LiGaTi2O6 in P-31m / DD-r²SCANH with spin-orbit coupling / calculated band gap: 4.2 eV
thallium bismuth sulfide (TlBiS2) in R3m / DFT (r2SCAN) / volume: 28 Å³ per atom; vs measured: TlBiS2 (R-3m): volume = 26.59 Å³/atom (295 K, diffraction)
MgTi0.625Ge0.375O3 in R-3, random mixed crystal / hybrid DFT (HSE06) / calculated band gap: 5.2 eV
Ni2PdTe4 in Fd-3m / DFT (r2SCAN) / calculated band gap with spin-orbit coupling: 0.00 eV
NaSrAlF6 in Pna2_1 / r²SCAN shifted to the HSE06 gap / refractive index at long wavelengths: 1.40 / electronic permittivity: 1.97 / refractive index at 589 nm: 1.41 / birefringence at long wavelengths: 0.006 / birefringence at 589 nm: 0.006 / Abbe number: 130
Mg2NiAl3 in P6_3/mmc / optB86b-vdW / volume: 16 Å³ per atom
silicon monoselenide (SiSe) in Cmc2_1 / hybrid DFT (HSE06) / formation energy: -0.3 eV per atom
Ag2AuSb in I4/mmm / DFT (r2SCAN) / permittivity at 633 nm (ε1): -17 / permittivity at 633 nm (ε2): 15
NaBaP3O9 in P2_12_12_1, r2SCAN-optimized structure / DD-RSH-CAM with spin-orbit coupling / calculated band gap: 10.4 eV
RhPdNiAl in F-43m / DFT-LDA (remark: doubtful: it includes the strain energy of another functional's geometry) / formation energy: -0.5 eV per atom
H4SnNCl3 in R3 / GAM / lowest optical phonon at the zone centre (negative if imaginary): 54.75 cm⁻¹
PtIn2 in Fm-3m, ε_biax = -2.4% in the (111) plane / DFT-LDA / volume: 21 Å³ per atom; vs measured: unstrained PtIn2 (Fm-3m): volume = 21.48 Å³/atom (diffraction)
YAgAl4Ge2 in R-3m / DFT (r2SCAN) / interband ε2 (0.5 eV): 24 / interband ε2 (0.75 eV): 14 / interband ε2 (1 eV): 13 / interband ε2 (1.25 eV): 13 / interband ε2 (1.5 eV): 15 / interband ε2 (2 eV): 22
Na2HfSi2O7 in P-1, O vacancy (VO), 2i position, fractional coordinates 0.32, 0.78, 0.04 / r²SCAN with HSE06 band edges / transition level above valence band (+2/0): 3.43 eV / transition level below conduction band (+2/0): 3.05 eV / transition level above valence band (0/-1): 6.12 eV / transition level below conduction band (0/-1): 0.36 eV
C8H8N2OS in P-1 / r²SCAN+rVV10 / nearest neighbours (H–N): 1.02 Å / nearest neighbours (C–H): 1.08 Å / nearest neighbours (C–N): 1.36 Å / nearest neighbours (C–O): 1.37 Å / nearest neighbours (C–C): 1.38 Å / nearest neighbours (C–S): 1.68 Å
AgPd(BF4)F2 in P1 / DFT (r2SCAN) / electron mass (at 5° from b): 5.8 m_e / electron mass (at 12° from the normal to the bc plane): 30 m_e